ZrAl3-type Pd$_{3}$Mn by CHGNet 0.3.0 (machine-learned potential) → mean atomic volume 15.2 A^3/atom; vs experiment: volume = 14.83 Å³/atom (diffraction)
TiCoS$_{2}$ in Pnma, orthorhombic by r²SCAN → mean atomic volume 15.3 A^3/atom
BiAuS$_{2}$ in R$\bar{3}$m, rhombohedral by HSE06 → mean atomic volume 28.7 A^3/atom
SnPtS in Pca2$_{1}$, orthorhombic by r²SCAN → mean atomic volume 19.5 A^3/atom
InScO$_{3}$ in P2/m, monoclinic by GGA-PBEsol → mean atomic volume 19.8 A^3/atom
Ag$_{4}$TiMg in Cmmm, orthorhombic by HSE06 → mean atomic volume 17.3 A^3/atom
RbMnN$_{3}$O$_{6}$ in R3, rhombohedral by r2SCAN+U → mean atomic volume 13.0 A^3/atom
HgLi$_{2}$SiO$_{4}$ in I$\bar{4}$2m, tetragonal by r²SCAN → mean atomic volume 11.1 A^3/atom
Ba$_{2}$SiTe$_{4}$ in Pnma, orthorhombic by r2SCAN+rVV10 → mean atomic volume 37.1 A^3/atom
ordered Cd$_{0.25}$Mg$_{0.5}$Zn$_{0.25}$Te in Pmm2, orthorhombic by AM05 → mean atomic volume 32.5 A^3/atom
V3Pd in Cmmm by r²SCAN → mean atomic volume 13.8 A^3/atom; vs experiment: V3Pd (Pm-3n): volume = 14.07 Å³/atom (diffraction)
InHf$_{4}$C$_{3}$ in P6$_{3}$/mmc, hexagonal by r²SCAN → mean atomic volume 15.0 A^3/atom
Hf$_{2}$La$_{2}$O$_{7}$ in P2$_{1}$, monoclinic by HSE06 → mean atomic volume 14.3 A^3/atom
AgBiCu23As7S32 in Cmm2 by r2SCANh → mean atomic volume 18.8 A^3/atom
Zn$_{2}$MgBeS$_{4}$ in P$\bar{4}$2m, tetragonal by GGA-PBEsol → mean atomic volume 18.6 A^3/atom
ordered In$_{0.25}$Ga$_{0.5}$Al$_{0.25}$P$_{0.5}$As$_{0.5}$ in Cm, monoclinic by HSE06 → mean atomic volume 22.9 A^3/atom
CaBe13 in Fm-3c by r²SCAN → mean atomic volume 9.6 A^3/atom
Al$_{2}$Se$_{3}$ in R$\bar{3}$c, rhombohedral by GGA-PBEsol → mean atomic volume 20.3 A^3/atom; vs experiment: Al2Se3 (Cc): volume = 24.63 Å³/atom (diffraction)
In$_{2}$PdIrMg$_{4}$ in P$\bar{6}$m2, hexagonal by r²SCAN → mean atomic volume 19.5 A^3/atom
Ga$_{5}$TiSc$_{4}$ in P4/mmm, tetragonal by r²SCAN → mean atomic volume 18.1 A^3/atom
AgPdSrBa in C2, monoclinic by GGA-PBEsol → mean atomic volume 29.7 A^3/atom
Ir$_{4}$ScSr in F$\bar{4}$3m, cubic by r2SCAN-L → mean atomic volume 18.1 A^3/atom
cotunnite-type CaH$_{2}$ in Pnma, orthorhombic by r²SCAN → mean atomic volume 11.8 A^3/atom; vs experiment: volume = 11.98 Å³/atom (diffraction)
Ni$_{3}$RuFeCa in P6/mmm, hexagonal, 2 + 2 superlattice by GGA-PBEsol → mean atomic volume 14.0 A^3/atom
In$_{3}$CuCa$_{4}$ in P4/mmm, tetragonal by r²SCAN → mean atomic volume 26.8 A^3/atom
Cr$_{2}$Ra$_{2}$OSe$_{2}$F$_{2}$ in I4/mmm, tetragonal by r²SCAN → mean atomic volume 20.4 A^3/atom
Sc$_{6}$O$_{6}$SeS$_{2}$ in P$\bar{3}$1m, trigonal by r2SCAN-L → mean atomic volume 13.8 A^3/atom
In3Te2Se2 in C2/m by GGA-PBEsol → mean atomic volume 27.4 A^3/atom
SnRhTa$_{6}$ in Pm$\bar{3}$, cubic by r²SCAN → mean atomic volume 17.8 A^3/atom
thorium tin fluoride (ThSn2F8) in C2/m by r2SCAN+rVV10 → mean atomic volume 14.7 A^3/atom
Ag$_{2}$Cs$_{3}$I in P4/mmm, tetragonal, -1.5% uniaxial strain along [100] by GGA-PBEsol → mean atomic volume 42.3 A^3/atom
Sr2AuAl in P21/m by r²SCAN → mean atomic volume 31.7 A^3/atom